Simulation summary

Task: estimate the r2SCAN+rVV10 result for Zr2SeS3 in C2/m (remark: without LO-TO splitting).
Answer: highest optical phonon frequency at Γ 329 cm⁻¹

Q: What does PET-OMAD-S (machine-learned potential) give for Ag2CdSiS2Se2 in Fmm2?
A: The lowest Γ-point phonon frequency excluding acoustic modes (imaginary reported as negative) is 29.02 cm⁻¹, the directionally averaged lattice thermal conductivity κ_L at room temperature is 0.575 W m-1 K-1 and the κ_l,avg (300 K, no isotope scattering) is 0.580 W m-1 K-1.

Q: What does r2SCAN+SOC give for Sr2MnTiO6 in Pm-3m?
A: The net spin magnetization is 0.15 T.

Q: What does r2SCAN+rVV10 shifted to the HSE06 gap give for (CO2)(Cl2) in C2/m?
A: The n (E ∥ b, λ = 589 nm) is 1.46, the refractive index n at 47° from [100] (λ = 589 nm) is 1.47 and the refractive index at 589 nm at 28° to the c axis is 1.89.

Q: What does r2SCAN with HSE06 band edges give for a chlorine-for-oxygen substitution (Cl_O) in calcite-type ScBO3 (optimal growth conditions for forming the defect) (remark: further charges may be stable)?
A: The defect formation enthalpy with the Fermi energy at midgap is 1.86 eV.

Task: estimate the r2SCAN result for MgZr2As2 in P4/mbm.
Answer: reflectance at a wavelength of 450 nm 48 %, reflectance at a wavelength of 550 nm 44 %, reflectance at a wavelength of 633 nm 47 % and reflectance at a wavelength of 650 nm 48 %

Q: What does PET-OMAD-S (machine-learned potential) give for a tellurium-for-phosphorus substitution (Te_P) (next to 3 Nb and 3 Ta) in TaNbMoP3 in P3m1 (1 out of 12)?
A: The substitution energy is 2.6 eV.

Q: What does r2SCAN+SOC give for conduction electrons in Be2PN3 in Cmc2_1?
A: The thermopower S with 1e+18 carriers/cm³ at room temperature is -425 uV/K, the thermopower S with 1e+19 carriers/cm³ at room temperature is -233 uV/K, the thermopower S with 1e+20 carriers/cm³ at room temperature is -80 uV/K and the thermopower S with 1e+21 carriers/cm³ at room temperature is -59 uV/K.

Q: What does r2SCAN give for Ba2CaPt7B2 in R-3m?
A: The minimum platinum–boron bond distance d_min is 2.16 Å, the Pt–Pt nearest-neighbor distance is 2.76 Å, the minimum calcium–platinum bond distance d_min is 3.16 Å and the minimum barium–platinum bond distance d_min is 3.28 Å.

Task: estimate the r2SCAN+rVV10 result for P63/mmc AgCoO2(10-10) on Pm-3m BaSnO3(110).
Answer: ideal work of separation 1.09 J/m2, shortest interatomic distance across the interface 1.95 Å and interfacial dipole shift 0.339 eV

Task: estimate the LDA result for Zn3TeS2 in I212121 (+3% biaxial strain in the (001) plane).
Answer: E_strained − E_unstrained 12.46 meV per atom and mean in-plane stress (negative in compression) 3.297 GPa

Task: estimate the r2SCAN result for PdAu4Al in Amm2 (remark: metallic, and in good metals electrons carry most of the heat).
Answer: Pugh's ratio B/G 7.10, v_l 3.46 km s⁻¹, transverse sound velocity 1.19 km s⁻¹, average elastic wave velocity v_m 1.36 km s⁻¹, Debye temperature θ_D 159 K and κ_L,min 0.50 W m-1 K-1

Q: What does r2SCAN give for Nb2Pd in Fmmm?
A: The shear modulus is 66.7 GPa, the E is 180 GPa, the Poisson ratio (ν) is 0.35, the density is 9.64 g cm⁻³, the bulk modulus B is 193 GPa and the universal anisotropy is 1.3.

Task: estimate the HSE06 result for C12H26Br2CaN6O8 in P-1.
Answer: computed minimum direct band gap 5.65 eV and computed E_g^SOC 5.53 eV

Task: estimate the a dielectric-dependent hybrid+SOC result for a K0.5Na0.5NbO3/KTaO3 heterostructure, strained to SrTiO3 (001).
Answer: hole barrier from K0.5Na0.5NbO3 into KTaO3 0.174 eV, computed energy gap of K0.5Na0.5NbO3 3.110 eV and computed energy gap of KTaO3 3.854 eV

Q: What does r2SCAN give for Zr2V3Rh in R-3m?
A: The formation energy is -0.3 eV per atom.

Q: What does PBEsol give for Co5B2 in C2/c (remark: without LO-TO splitting)?
A: The highest optical phonon frequency at Γ is 654 cm⁻¹.

Task: estimate the r2SCAN result for Sc5W2C7 in Cmmm.
Answer: electric field gradient V_zz at W -42.5 ×10²¹ V/m² and electric field gradient asymmetry η at the tungsten nucleus 0.50

Task: estimate the r2SCAN result for La2IrPd in P2_1/m.
Answer: 400–700 nm absorption cross section per volume of a sphere in water in the small-particle limit 13 μm²/μm³ and 700–1350 nm absorption cross section per volume of a sphere in water in the small-particle limit 6.1 μm²/μm³

Q: What does r2SCAN give for Y2SiTe in I4_1/amd (in the Y2SiSe lattice)?
A: The avg. NN distance r_NN is 2.825 Å and the ⟨d_NN⟩ (Te site, 6-fold coordination) is 2.958 Å.

Task: estimate the r2SCAN result for Sc6SeS5 in C2/m.
Answer: elastic stiffness constant C46 31.9 GPa

Q: What does r2SCAN give for Mg2RuPt9 in P4/mmm?
A: The computed bandgap energy is 0.0 eV.

Task: estimate the r2SCAN result for V4Ni5 in I4/mmm.
Answer: total magnetic moment per atom 0.0 μB/atom

Task: estimate the r2SCAN result for Pd2CuGe in Cmcm.
Answer: elastic stiffness constant C44 40.1 GPa, elastic stiffness constant C55 51.0 GPa and elastic stiffness constant C66 35.4 GPa

Task: estimate the r2SCAN result for Ba2AcNbO6 in R-3.
Answer: CBM effective mass 0.95 m0

Q: What does r2SCAN+rVV10 give for C6H8N2NiO4S in Cmcm?
A: The energy above the convex hull is 160 meV per atom, the crystal binding energy relative to isolated atoms is 4.78 eV per atom and the density is 2.34 g cm⁻³.

Q: What does r2SCAN+rVV10 give for KSrNb2O6 in P4/mmm?
A: The compression modulus is 199 GPa.

Task: estimate the r2SCAN result for Sc4Ni2PdAu in R-3m.
Answer: ε″ (interband, 3 eV) 8.7 and ε″ (interband, 5 eV) 11

Task: estimate the r2SCAN result for Y4IrAu3 in P4/mmm.
Answer: reflectance at a wavelength of 450 nm 32 %, reflectance at a wavelength of 550 nm 37 %, reflectance at a wavelength of 633 nm 48 % and reflectance at a wavelength of 650 nm 51 %

Measurements on CdSiP2 (I-42d) find a thermal conductivity of 13.6 W/(m K) (295 K).
Task: estimate the r2SCAN result for chalcopyrite CdSiP2 (T/K = 300).
Answer: lattice thermal conductivity along the a axis 13 W m-1 K-1, lattice thermal conductivity along [010] 13 W m-1 K-1 and phonon thermal conductivity parallel to c 12 W m-1 K-1

In experiments on GaP (F-43m), the smallest direct gap is 2.74 eV (approximate).
Q: What does HSE06 give for zinc-blende GaP in F-43m?
A: The computed minimum direct band gap is 2.78 eV.

Task: estimate the MS1 result for Zr6Cr3IrPt2 in Cmmm (remark: doubtful: it includes the strain energy of another functional's geometry).
Answer: energy relative to the composition-weighted average of Zr2CrPt and Zr2CrIr in their P4/mmm forms 0.401 meV per atom